Simulation summary

Within DFT-PBEsol, BaCaIr$_2$Ge$_6$ (Amm2) is found to have a density of 8.285 g/cm³, a mean distance to the nearest neighbour of 2.598 Å, a lattice constant a of 6.315 Å, a lattice constant b of 6.295 Å, a lattice constant c of 10.06 Å and a mean distance from the Ca site to its 17 nearest neighbours of 3.375 Å. Zr48CoSi15 (P1) was studied in DFT (LDA), where its volume equals 19.4 Å³/atom. CaCuPtSi$_2$ (I-4m2) (biaxially strained by +2.4% in the (001) plane) was studied in HSEsol (remark: without LO-TO splitting), where its highest zone-center phonon equals 396 cm-1. Within HSE06 + SOC, MgHg$_2$Se$_2$S (Cmc2$_1$) is found to have a undoped Seebeck coefficient with scattering by density of states (900 K) of -672 μV/K. the Au$_7$CuAl$_2$ (1 0 0) surface (I4/mmm) (4.1 Å thick layer) was studied in DFT-HSE06 (remark: doubtful: it includes the strain energy of another functional's geometry), where its surface energy equals 0.92 J/m2. Within r2SCAN+rVV10, C6H6AgNO3S (P21/c) is found to have an elastic constant (C46) of 1.1 GPa. Within DFT-r2SCAN, a neutral sulfur monovacancy (V$_{S}$) in Cu$_2$InBS$_4$ (I-4) (S-rich limit) is found to have a formation energy of 2.26 eV. Sc$_2$InSe$_4$ (Cmcm) was studied in DFT-r2SCAN (remark: metallic, and in good metals electrons carry most of the heat), where its bulk over shear modulus equals 2.00, its longitudinal sound speed equals 4.33 km/s, its transverse sound speed equals 2.37 km/s, its mean sound speed equals 2.64 km/s, its Debye temperature equals 274 K and its minimum lattice thermal conductivity equals 0.61 W/(m K). InAl2N3 (P-3m1) (+3% uniaxial strain along [1-100], other dimensions held) was studied in GLLB-SC, where its calculated smallest direct gap equals 3.969 eV. LiPaI$_6$ (C2) was studied in r2SCAN+rVV10, where its calculated least direct gap with spin-orbit coupling equals 1.27 eV. Within r2SCAN+rVV10, YIn$_2$GaI$_6$ (R3) is found to have a mean Bader charge (Y) of 1.96 e, a mean Bader charge (In) of 0.67 e, a mean Bader charge (Ga) of 0.59 e and a mean Bader charge (I) of -0.65 e. ZnIr$_2$Se$_4$ (Fd-3m) was studied in r2SCAN + SOC (remark: The undoped crystal's own electrons and holes change the coefficient by 10 μV/K or more up to 10¹⁸ per cm³ at 600 K and up to 10¹⁹ at 900 K, and the second set's often at heavier doping and lower temperature too. Those values, of which some even have their sign reversed, hang on the gap, and on giving electrons and holes the same relaxation time. r2SCAN usually makes a gap too narrow. HSE06 gives these bands a gap of 1.59 eV), where its undoped conductivity over relaxation time (600 K) equals 0.0041 ×10¹⁸ per Ω m s and its undoped conductivity over relaxation time (900 K) equals 0.12 ×10¹⁸ per Ω m s. Within DFT-r2SCAN, YScTa$_2$Ir$_4$Sb$_4$ (Pm) is found to have an electron effective mass of 0.64 m_e. Within r2SCAN + SOC, holes in MgOs3B4 (Cmcm) (remark: The undoped crystal's own electrons and holes change the coefficient by 10 μV/K or more up to 10²¹ per cm³ at 300 K, up to 10²¹ at 600 K and up to 10²¹ at 900 K, and the second set's often at heavier doping and lower temperature too. Those values, of which some even have their sign reversed, hang on the overlap, and on giving electrons and holes the same relaxation time. r2SCAN can close a real gap. HSE06 gives these bands no gap) is found to have a Seebeck coefficient at 600 K (doping 1e+18 per cm³) of 0 μV/K and a Seebeck coefficient at 600 K (doping 1e+19 per cm³) of 0 μV/K. Within DFT-r2SCAN, K$_2$YNb$_5$O$_{15}$ (Cmmm) is found to have a bulk modulus of 177 GPa. Ti$_3$Ni$_4$As$_4$ (Pm) was studied in DFT-r2SCAN, where its elastic constant (C11) equals 222 GPa, its elastic constant (C12) equals 104 GPa, its elastic constant (C13) equals 97.9 GPa, its elastic constant (C22) equals 238 GPa, its elastic constant (C23) equals 116 GPa and its elastic constant (C33) equals 286 GPa. In experiments on In0.5Ga0.5N (alloy, wurtzite, P63mc), the band gap is 1.75 eV (film, 295 K, optical absorption). Within DFT-r2SCAN, InGaN$_2$ (P-4m2) is found to have a calculated band gap of 0.28 eV. MnIr$_2$Zn (P4/mmm) was studied in MACE-MPA-0 (machine-learned potential) (remark: not the ground state), where its formation energy equals -0.18 eV/atom. Within DFT-PBEsol, Ti5In2Bi (I4/mmm) is found to have a density of states within about 0.4 eV of the Fermi level of 0.986 states/eV per atom. Rh$_2$Ga$_9$ (P2$_1$/c) was studied in DFT-r2SCAN, where its nearest neighbours (Rh–Ga) equals 2.43 Å. MgAu$_3$ (Cmcm) was studied in DFT-r2SCAN, where its nearest neighbours (Au–Au) equals 2.85 Å and its nearest neighbours (Mg–Au) equals 2.86 Å. Ca$_2$CO$_4$ (Pnma) (in the unit cell of Ca$_2$SiO$_4$) was studied in sX-LDA, where its calculated smallest direct gap equals 4.632 eV. Within DFT-r2SCAN, rutile germanium oxide (P4$_2$/mnm) ((110) in-plane biaxial strain of -2.25%, no out-of-plane cell relaxation) is found to have a mean distance to the nearest neighbour of 1.849 Å, a shortest distance from Ge to its first shell of neighbours of 1.840 Å and a longest distance from Ge to its first shell of neighbours of 1.900 Å. Y$_4$N$_3$S (R-3m) was studied in DFT-r2SCAN, where its mean Bader basin volume (Y) equals 13.6 Å³, its mean Bader basin volume (N) equals 16.7 Å³ and its mean Bader basin volume (S) equals 24.5 Å³. P63/mmc Os(0001) on P-3m1 HfS2(0001) was studied in r2SCAN+rVV10 (remark: this method failed a lab check: work of separation), where its work of separation equals 1.24 J/m². Within r2SCAN + SOC, Mg2CrTi3S8 (R-3m) is found to have a spin magnetisation of 0.25 T. Zr$_4$C$_2$SbSe (P-6m2) was studied in PBEsol + SOC, where its superconducting temperature at other mu star (0.10) equals 0.44 K and its superconducting temperature at other mu star (0.16) equals 0.00 K. Within r2SCAN+rVV10, Cs$_2$BeTiTe$_4$ (Fddd) is found to have a quadrupole coupling size (Be) of 0.052 MHz, a highest NQR line (Be) of 0.027 MHz, a field gradient Vzz (Ti) of 0.43 ×10²¹ V/m², a field gradient's asymmetry (Ti) of 0.62, a quadrupole coupling size (Ti) of 2.59 MHz and a highest NQR line (Ti) of 0.532 MHz. The (100) surface of InGa3Sb4 (P-43m) (ending in half a plane of Ga over 2 Sb) was studied in r2SCAN+rVV10, where its tensile surface stress averaged over directions equals 0.3 N/m. Cu$_6$MnWSe$_8$ (P-4m2) was studied in DFT-r2SCAN, where its field gradient Vzz (Mn) equals -0.76 ×10²¹ V/m², its field gradient's asymmetry (Mn) equals 0.00, its quadrupole coupling size (Mn) equals 6.04 MHz, its highest NQR line (Mn) equals 1.81 MHz, its field gradient Vzz (W) equals 3.44 ×10²¹ V/m² and its field gradient's asymmetry (W) equals 0.00. Cs3RbTe2 (P-4m2) (-1.5% biaxial strain in the (001) plane) was studied in DD-RSH-CAM+SOC, where its calculated band gap equals 3.49 eV. Co2AlGe2 (P-4c2) was studied in r2SCAN+rVV10, where its formation energy equals -0.09 eV/atom.